Calculations on Ba substituting for La (site 4 of 4) in monoclinic La₄Au₃Ag (Pm, No. 6) (1 in 16) with r2SCAN+SOC (remark: doubtful: it includes the strain energy of another functional's geometry) yield a substitution energy E_sub of 0.6 eV.
Calculations on YTaO4 (P21/c) with hybrid DFT (HSE06) yield a theoretical lowest direct bandgap of 5.52 eV, a bandgap calculated with spin–orbit coupling (SOC) of 5.37 eV and a theoretical Eg^dir (with SOC) of 5.45 eV. In the lab, YTaO4 (C2/c) shows an optical gap of 5.0 eV (single crystal, absorption edge from Tauc plots of polarized transmittance). In the lab, YTaO4 (phase not stated) shows an optical gap of 5.0 eV (luminescence excitation spectrum).
Calculations on B1 lithium hydride with DFT (PBEsol) yield a bulk modulus B0 of 37 GPa. In experiments on it, the bulk modulus is 31.5 GPa (single crystal, 298 K, 7Li isotope, adiabatic).
With r2SCAN+SOC, we obtain for holes in orthorhombic P₄ON₆ (Pnnm, No. 58) a thermopower S with 1e+18 carriers/cm³ at 300 K of 755 μV/K, a thermopower S with 1e+19 carriers/cm³ at 300 K of 557 μV/K, a thermopower S with 1e+20 carriers/cm³ at 300 K of 359 μV/K and a thermopower S with 1e+21 carriers/cm³ at 300 K of 168 μV/K.